r2SCAN gives tetragonal ZnAg$_{2}$Sc [I-4m2, no. 119] a smallest silver–silver separation d$_{min}$ of 2.86 angstrom, a shortest Sc–Ag distance of 2.86 angstrom and a shortest Sc–Zn distance of 2.86 angstrom. r2SCAN predicts that tetragonal AuVHf$_{2}$ [P4/nmm, no. 129] has a net magnetic moment μ of 0.00 μB per atom. BLYP predicts that NaH3Se2O6 [P21/c] has a calculated direct band gap of 4.29 eV. Measurements on it find an optical gap of 4.9 eV (single crystal, 298 K, approximate value, optical absorption edge). r2SCAN+rVV10 gives C2H5BrN6PbS [P21/c] an atomic volume of 12.6 Å³/atom. When C2H5BrN6PbS (P21/c) is measured, the volume is 12.84 Å³/atom (293 K, diffraction). r2SCAN+rVV10 shifted to the HSE06 gap predicts that tetragonal Ca$_{2}$Cs$_{3}$I$_{7}$ [I4/mmm, no. 139] has an energy at which direct absorption first reaches 1 per micrometre of 5.28 eV, a calculated blueshift of the absorption onset from the bandgap of 0.54 eV, an energy at which direct absorption first reaches 10 per micrometre of 5.40 eV, an optical absorption coefficient for vertical transitions at a wavelength of 589 nm of 0.00 per μm and an ideal solar cell efficiency η (thickness L = 0.5 μm, direct absorption) of 0.0 %. r2SCAN predicts that cubic IrRhLu$_{2}$ [Fm-3m, no. 225] has an avg. Bader charge (Lu) of 1.59 e, an avg. Bader charge (Rh) of -1.27 e and an avg. Bader charge (Ir) of -1.91 e. r2SCAN predicts that rhombohedral CaCs$_{6}$F$_{8}$ [R-3, no. 148] has an electron DOS effective mass of 0.59 m0, a 300 K effective density of conduction-band states N$_{C}$ of 1.1e+19 cm^-3, a spacing of the two lowest CBs of 0.89 eV, a hole effective mass of 26 m0, a valence band DOS mass of 15 m0 and a VB effective density of states at 300 K of 1.4e+21 cm^-3. r2SCAN predicts that orthorhombic CrTaB$_{2}$ [Amm2, no. 38] has a magnitude of e²qQ/h at the Cr site of 8.51 MHz and a max. NQR freq. (Cr) of 4.42 MHz. r2SCAN predicts that KNaSi2O5 [P21/c] has an electron DOS effective mass of 0.48 m0, a 300 K effective density of conduction-band states N$_{C}$ of 8.4e+18 cm^-3, a spacing of the two lowest CBs of 0.81 eV, a hole effective mass of 6.9 m0, a valence band DOS mass of 7.3 m0 and a VB effective density of states at 300 K of 4.9e+20 cm^-3. r2SCAN predicts that a neutral Bi monovacancy (VBi) in anti-ThCr2Si2-type BiGd$_{2}$O$_{2}$ (under bismuth-rich conditions) has an energy of formation with atoms fixed at their unrelaxed positions of 1.62 eV and a net moment change of 0.0 Bohr magnetons. r2SCAN+rVV10 gives Tl2CrNpSe4 [P2/m] an atomic volume of 26.6 Å³/atom. r2SCAN with the gap of HSE06, with independent particles predicts that Ge4SiO4TeSe5 [P-4] has a k$_{film}$(193 nm) of 1.17 and a thin-film refractive index (n) at λ = 193 nm of 2.25. r2SCAN+U+rVV10 predicts that orthorhombic WI$_{2}$Cl$_{2}$ [Cmmm, no. 65] has a magnetization of 0.15 T. PBEsol gives Nb3Mo [Cmcm] a wavenumber of the lowest-lying optical phonon at the Brillouin zone centre (negative if imaginary) of 151.9 cm⁻¹, an EPC constant λ of 0.825 and an electronic mean free path at T = 300 K of 4.932 nm. In experiments on Nb3Mo (alloy, Im-3m), the electron–phonon coupling constant is 0.573 (by McMillan's formula, McMillan formula). r2SCAN predicts that monoclinic SnHgCu$_{2}$Se$_{3}$S [Cm, no. 8] has a DOS-weighted average phonon frequency ω$_{av}$ of 140 cm⁻¹, a Debye temperature from the mean lattice vibrational frequency of 268 K, a largest gap in the phonon spectrum of 29 cm⁻¹, a zero-point energy of 26.0 meV/atom and a gravimetric heat capacity at constant volume (298 K) of 0.266 kJ/(kg K). HSE06 predicts that P substituting for S in Ti3AgS6 [P-31c] (1 in 24) has a density of electronic states g(E) within roughly 0.4 eV on either side of the Fermi level of 0.280 states/eV per atom. r2SCAN predicts that monoclinic InIrLa [C2/m, no. 12] has a lanthanum 5d occupation number per atom of 2.1, an occupied La 5d band center relative to the Fermi level of -2.62 eV, a lanthanum 4f occupation number per atom of 0.2, an occupied La 4f band center relative to the Fermi level of -1.80 eV, an iridium 5d occupation number per atom of 8.0 and an occupied Ir 5d band center relative to the Fermi level of -2.53 eV. r2SCAN, from the optical spectrum gives trigonal Nb$_{3}$Ba$_{2}$KO$_{9}$ [P-3m1, no. 164] an intraband plasma frequency of 3.81 eV. PBEsol gives cubic InAg$_{2}$Gd [Fm-3m, no. 225] (+6.75% shear, axes [110] and [001]) a net magnetic moment μ of 1.78 μB per atom. PBEsol gives tetragonal In$_{2}$MgSe$_{4}$ [I-4, no. 82] an atomic volume of 27.8 Å³/atom. r2SCAN predicts that hexagonal InPtDy [P-62m, no. 189] has a bulk modulus of 112 GPa. r2SCAN with HSE06 band edges predicts that N on Se's site in Cu2MgSiSe4 [Pmn21] (site 2a at 0 0.7 0.34, in the growth that favours it most) (remark: further charges may be stable) has a formation energy at the VBM for charge state 0 of 2.63 eV and a formation energy at the VBM for charge state -1 of 3.09 eV. r2SCAN predicts that orthorhombic RuY$_{3}$Si$_{3}$ [Pnma, no. 62] has a Fermi-level density of states of 0.41 per eV per atom. r2SCAN with HSE06 band edges gives a N substitutional on O (NO) in trigonal InScAg$_{2}$O$_{4}$ [P-3m1, no. 164] (2d position (1/3, 2/3, 0.41), host decomposition products as chemical reservoirs) (remark: further charges may be stable) a formation energy at the VBM for charge state 0 of 5.12 eV and a formation energy at the VBM for charge state -1 of 5.92 eV.